Sn3Mg5K2 (space group I4/mmm), electrons by HSE06 with spin–orbit coupling => S at carrier concentration 1e+18 cm⁻³ and T = 600 K -22 μV/K, S at carrier concentration 1e+19 cm⁻³ and T = 600 K -24 μV/K, S at carrier concentration 1e+20 cm⁻³ and T = 600 K -37 μV/K, S at carrier concentration 1e+21 cm⁻³ and T = 600 K -71 μV/K
La4YSc3Se8 (space group R-3m) by r²SCAN => Fermi-level density of states 0.54 per eV per atom
Zn2P2S7 (space group C2) by r²SCAN => wavenumber ν̃ of the most intense IR line 593 1/cm, integrated molar absorption coefficient of the strongest IR band 1036 km/mol, total intensity of the IR-active modes 3920 km/mol, frequency of the highest polar LO mode 629 1/cm
Y6O (space group Pnma) by r²SCAN => net magnetic moment μ 0.00 μB per atom
Mo3C2 (space group R-3c) by r²SCAN => worst-axis ρ_0λ 9.02 ×10⁻¹⁶ Ω m²
RuZnCuO4 (space group Imma) by r2SCAN+U => magnitude of e²qQ/h at the Zn site 4.77 MHz, maximum zinc nuclear quadrupole resonance (NQR) frequency 1.41 MHz, V_zz(Ru) 13.2 ×10²¹ V/m², electric field gradient asymmetry η at the ruthenium nucleus 0.66, magnitude of e²qQ/h at the Ru site 146 MHz, maximum ruthenium nuclear quadrupole resonance (NQR) frequency 40.9 MHz
CaNiTiP3O12 (space group R3c) by r2SCAN+U => density ρ 3.15 g/cm^3
ScLa3Sb5 (space group P63/mcm) by r2SCAN+rVV10 => mean ε2 over 800–2500 nm (interband only, no Drude term) 12
Ga3Nb5 (space group I4/mcm) by r²SCAN => mean atomic volume 16.8 A^3/atom [expt.: volume = 16.78 Å³/atom (diffraction)]
V2O5 (space group Pnma), vanadium monovacancy (v_V), 4c site (0.37, 0.25, 0.02) by r2SCAN+rVV10 with HSE06 band edges (remark: further charges may be stable) => zero-phonon transition energy for hole capture by the q = -1 defect 1.81 eV, reorganisation energy λ for hole capture by a centre of charge -1 0.81 eV, avg. phonon energy (h⁺ capture at q = -1) 66 meV, lower bound on the HR factor for hole capture at charge -1 12.3, classical barrier for nonradiative hole capture in charge state -1 0.30 eV, PL peak position for radiative hole capture by the -1 charge state 0.99 eV
IrLa3O7 (space group Cmcm) by r2SCAN shifted to the HSE06 gap => a-axis refractive index at 589 nm 2.53, real part of the refractive index for E ∥ b at 589 nm 2.53, n (E ∥ c, λ = 589 nm) 3.28
Pm-3n Mo3Si(110) on top of Pnma P2O5(100) by r2SCAN+rVV10 => shortest distance across the interface 2.14 Å, interfacial dipole energy -2.81 eV
MgSnN2 (space group Pna21), (010) surface, ending in MgSnN2 over MgSnN2, pattern: 2 of 2 that end so, from the bulk band edges by HSE => E_vac − E_VBM 6.00 eV
WBiO2 (space group R-3m), neutral W monovacancy (V_W), under tungsten-rich conditions by r2SCAN+U => formation enthalpy -0.38 eV
CuBaGe (space group P-6m2) by GGA-PBEsol => ρ_ab (phonon-limited, 300 K) 30.25 μΩ cm, phonon-limited resistivity along the c axis at 300 K 274.5 μΩ cm, electron-phonon coupling strength λ 0.636, electronic mean free path at T = 300 K 4.510 nm
IrPdRbO6 (space group P312) by r²SCAN => Ir magnetic moment 0.67 μB